Calculations on LiZrSe2 in I4_1/amd with DFT (PBEsol) yield a bulk modulus of 76 GPa.
With r2SCAN meta-GGA, we obtain for BaNdCuO2(BO3) in P4bm (at 300 K) a lattice thermal conductivity of 3.4 W/(m K), an isotopically pure lattice thermal conductivity of 3.4 W/(m K), a lattice thermal conductivity in 100 nm grains of 2.6 W/(m K), a lattice thermal diffusivity of 1.4 mm²/s, an isochoric heat capacity of 2.46 MJ/(m³ K) and a heat capacity weighted anharmonic linewidth percent of frequency of 2.9.
Calculations on NaBiWMoO8 in I-4 with HSE06 hybrid DFT yield a calculated band gap of 3.7 eV. In experiments on NaBiWMoO8 (alloy, I41/a), the band gap is 3.24 eV (optical absorption).
Calculations on a Sb vacancy (V(Sb)) in Ba4TiSb4 in P4_2/nmc with r2SCAN+rVV10 with HSE06 band edges yield an emission width at 300 K (electron capture at charge +2) of 0.23 eV.
Calculations on substitutional N on the O site (N(O)) in α-TeO2 in P4_12_12 with r2SCAN with HSE06 band edges yield an emission width at 300 K (electron capture at charge 0) of 0.58 eV.
With r2SCAN meta-GGA, we obtain for Be6Si5O12 in I-43m a volume of 10 Å³ per atom.
With PET-OMAD-S (machine-learned potential), we obtain for Sn2Si5C in Cm a lowest optical phonon at the zone centre (negative if imaginary) of 78.71 cm⁻¹.
Calculations on La2MgRh4Sb3 in P-4m2 with r2SCAN meta-GGA yield a reflectance (450 nm) of 47 %, a reflectance (550 nm) of 47 %, a reflectance (633 nm) of 46 % and a reflectance (650 nm) of 46 %.
Calculations on WO3 in P2_1/c with r2SCAN meta-GGA yield a magnetic moment of 0.0 μB per atom.
With r2SCAN+rVV10, we obtain for C14H19NO2 in P21 a distance to the next valence band of 0.17 eV.
Calculations on ZnMn2O8 in P-3 with r2SCAN+rVV10 yield an elastic constant (C11) of 55.5 GPa, an elastic constant (C12) of 1.7 GPa, an elastic constant (C13) of 17.6 GPa, an elastic constant (C33) of 38.4 GPa, an elastic constant (C44) of 19.9 GPa and an elastic constant (C14) of -6.8 GPa.
Calculations on Rb2CaMgF6 in Fm-3m with DFT (PBEsol) yield an electron effective mass of 0.48 electron masses.
With r2SCAN meta-GGA, we obtain for Li4UO5 in I4/m a density of 5.78 g/cm³, an energy above competing phases of -21 meV/atom and a cohesive energy of 5.31 eV/atom.
Calculations on MgPd6Ga in Cmmm with r2SCAN meta-GGA yield a colour CIELAB (L*) of 82, a colour CIELAB (a*) of 0.00, a colour CIELAB (b*) of 5 and a colour CIELAB (C*) of 5.
With r2SCAN+U, we obtain for CsTiF4 in P4/nmm an energy above hull of 0.0 meV/atom and a density of 4.12 g/cm³.
With HSE06 hybrid DFT, we obtain for Ca2CoNbO6 in P2_1/m a calculated band gap of 3.0 eV.
With r2SCAN with spin–orbit coupling, we obtain for C10H14O2 in P2_1/c a r2SCAN gap with the coupling of 3.60 eV.
With r2SCAN meta-GGA, we obtain for Ti3FeAl3Si2 in P-62m a mean Bader basin volume (Ti) of 11.0 Å³, a mean Bader basin volume (Fe) of 25.6 Å³, a mean Bader basin volume (Al) of 7.6 Å³ and a mean Bader basin volume (Si) of 25.6 Å³.
With HISS, we obtain for FeRuB2 in Imm2 (remark: doubtful) a calculated band gap of 0.5 eV.
With r2SCAN+U, we obtain for K2ScU3O11 in C2/c a volume of 15 Å³ per atom.
With r2SCAN+rVV10, we obtain for orthorhombic Cu2SnTe3(010) on tetragonal BaO2(110), coincidence cell 3 a shortest distance across of 2.29 Å and an interface dipole of 1.69 eV.
With r2SCAN+U, we obtain for Cr2UO6 in P-31m an elastic constant (C11) of 329 GPa, an elastic constant (C12) of 158 GPa, an elastic constant (C13) of 176 GPa, an elastic constant (C33) of 292 GPa, an elastic constant (C44) of 112 GPa and an elastic constant (C15) of -8.2 GPa.
With DFT (PBEsol), we obtain for Ba2BiI in R-3m an elastic constant C13 of 15.66 GPa, an elastic constant C33 of 25.34 GPa, an elastic constant C44 of 15.97 GPa, a Poisson's ratio (Hill average) of 0.263, a longitudinal speed of sound in a polycrystal of 2.575 km/s and a transverse speed of sound in a polycrystal of 1.461 km/s.
With r2SCAN meta-GGA, we obtain for Mg2FeIr5B2 in P4/mbm a field gradient Vzz (B) of 0.31 ×10²¹ V/m², a quadrupole coupling size (B) of 0.307 MHz and a highest NQR line (B) of 0.153 MHz.